DFT results

barium aluminum niobate (space group Fm-3m, cubic) | r2SCAN meta-GGA | vibrational free energy (50 K): 62 meV/atom | vibrational free energy (100 K): 61 meV/atom | vibrational free energy (200 K): 52 meV/atom | vibrational free energy (298 K): 35 meV/atom | vibrational free energy (600 K): -53 meV/atom | vibrational free energy (1000 K): -225 meV/atom
Sr3LaCu4O8 (space group Pmc2_1, orthorhombic) | r2SCAN meta-GGA | energy above hull: 18 meV/atom | cohesive energy: 5.04 eV/atom | density: 5.88 g/cm³
Sr5CaAl2O8F2 (space group Fmm2, orthorhombic), V_Al center | r2SCAN with HSE06 band edges | zero phonon line (electron capture at charge -2): 3.77 eV | relaxation energy (electron capture at charge -2): 1.37 eV | mean phonon energy (electron capture at charge -2): 50 meV | lower bound on the Huang Rhys factor (electron capture at charge -2): 27.4 | classical barrier to nonradiative capture (electron capture at charge -2): 1.06 eV | emission peak if radiative (electron capture at charge -2): 2.41 eV
Ca5Pt2In (space group I4/mcm, tetragonal) | r2SCAN meta-GGA | volume: 27.7 Å³/atom
MnNi4Zn (space group C2/m, monoclinic) | r2SCAN meta-GGA | bulk modulus: 177 GPa
ordered Ge0.5Si0.5O2 (space group C222_1, orthorhombic) | AFQMC on cohesion (with the RPA's size correction) | cohesive energy by AFQMC: 5.709 eV per atom | share of the cohesive energy that comes from correlation: 34 %
Ba2CoHgO4 (space group P2/m) | DFT (PBEsol) | volume: 22.4 Å³/atom
In4Sb3Se (space group Cmmm, orthorhombic) | MACE-MPA-0 (machine-learned potential) (remark: without LO-TO splitting) | highest zone-center phonon: 113 cm-1
Cs2Ac2USe6 (space group C2/m) | r2SCAN+rVV10 | hole mass (along b): 3.6 m_e | hole mass (along a): 4.9 m_e
Cs2RuO2Cl4 (space group I4/mmm), (100) surface, 14.5 Å film | rev-vdW-DF2 | surface electron affinity: 5.03 eV
Mg2Zn7InSbTeO16 (space group C222_1, orthorhombic) | HSE06 hybrid DFT | density: 5.86 g/cm³
La3Rh2Ag2Ge4 (space group Immm, orthorhombic) | r2SCAN meta-GGA | electrons per atom (filled shells, La 5d): 2.1 | band centre from the Fermi level (filled shells, La 5d): -2.34 eV | electrons per atom (filled shells, La 4f): 0.2 | band centre from the Fermi level (filled shells, La 4f): -1.89 eV | electrons per atom (filled shells, Rh 4d): 8.3 | band centre from the Fermi level (filled shells, Rh 4d): -2.97 eV
NdScO3 (space group Pnma) | HSE06 hybrid DFT | lattice constant a: 5.791 Å | lattice constant b: 8.008 Å | lattice constant c: 5.569 Å [measured: a = 5.776, b = 8.003, c = 5.576 Å (orthorhombic perovskite, Pnma setting, powder X-ray diffraction, on the paper's own axes)]
cubic SrF2 (space group Fm-3m), +3% shear strain between [001] and [110] | HSE06+BSE | binding energy of the lowest direct exciton: 1.284 eV | energy of the lowest bright exciton: 7.816 eV | refractive index at 589 nm with excitons: 1.562 [measured: unstrained SrF2 (Fm-3m): refractive index 1.438 (at 589 nm, 298 K)]
Y2AuIn8 (space group P4/mmm, tetragonal) | r2SCAN meta-GGA | nearest neighbours (Au–In): 2.84 Å | nearest neighbours (In–In): 3.17 Å | nearest neighbours (Y–In): 3.24 Å
Cs2Be2S3 (space group C2/c, monoclinic) | r2SCAN+rVV10 | hole mass (normal to the bc plane): 1.8 m_e | hole mass (along c): 2.1 m_e | hole mass (along b): 7.2 m_e
CaZn2P2 (space group P-3m1, trigonal), holes in the valence band | r2SCAN with spin–orbit coupling (remark: The undoped crystal's own electrons and holes change the coefficient by 10 μV/K or more up to 10¹⁸ per cm³ at 900 K, and the second set's often at heavier doping and lower temperature too. Those values hang on the gap, and on giving electrons and holes the same relaxation time. r2SCAN usually makes a gap too narrow. HSE06 gives these bands a gap of 1.51 eV) | highest power factor over relaxation time (300 K): 7.9 ×10¹⁰ W/(m K² s) | highest power factor over relaxation time (600 K): 25 ×10¹⁰ W/(m K² s) | highest power factor over relaxation time (900 K): 46 ×10¹⁰ W/(m K² s)
AlxGa1−xN (x = 0.375)/AlxGa1−xN (x = 0.125) heterostructure, strained to AlN (0001) | HSE06 with spin–orbit coupling | electron barrier from the first layer into the second: -0.308 eV | calculated first layer's gap: 4.133 eV | calculated second layer's gap: 3.584 eV
Mg4In15Sn (space group P4/mmm, tetragonal) | r2SCAN meta-GGA | width of hyperbolic range: 0.00 eV | mean interband ε2 from 800 to 2500 nm: 101
ZrTeS (space group P2_1/m, monoclinic), temperature: 600, bands: hse06, doping: 20 | Boltzmann transport at a constant relaxation time (r2SCAN's bands fitted to HSE06's, with spin-orbit coupling) | Seebeck coefficient with 10²⁰ electrons per cm³ at 600 K from the bands alone: -185 μV/K | conductivity mass with 10²⁰ electrons per cm³ at 600 K: 0.73 mₑ | complexity factor with 10²⁰ electrons per cm³ at 600 K: 2.3 | peak power factor with electrons at 600 K for 10 fs: 25.3 μW/(cm K²) | peak power factor with electrons at 600 K for 10 fs along the best axis: 47.2 μW/(cm K²) | ratio of the best axis's peak power factor with electrons at 600 K to the worst axis's at that doping: 25.4
pyrite-type magnesium ditelluride, gap: own, wavelength: 1550, thickness: 500 | r2SCAN with independent particles and HSEsol's gap | spread of the onset of absorption between polarisations: 0.00 eV | absorption coefficient at 1550 nm: 0.00 per μm | limiting solar efficiency of a film 500 nm thick: 11.8 % | electronic permittivity by independent particles: 8.61
α-quartz germania (space group P3_121, trigonal), Mo hopping between interstitial positions, 2+ charge state, unpaired electrons: 2 | r2SCAN meta-GGA | migration barrier (along [0 0 1]): 1.26 eV | upper bound on the migration barrier (in all three dimensions): 1.37 eV
InAl2C (space group P6_3/mmc, hexagonal) | AM05 | density of states within about 0.2 eV of the Fermi level: 0.133 states/eV per atom
Sr2CuF6 (space group Cmce, orthorhombic) | spin-polarised G0W0@HSE06 | margin from the conduction edge up to the lowest empty d level by G0W0 from HSE06: 0.00 eV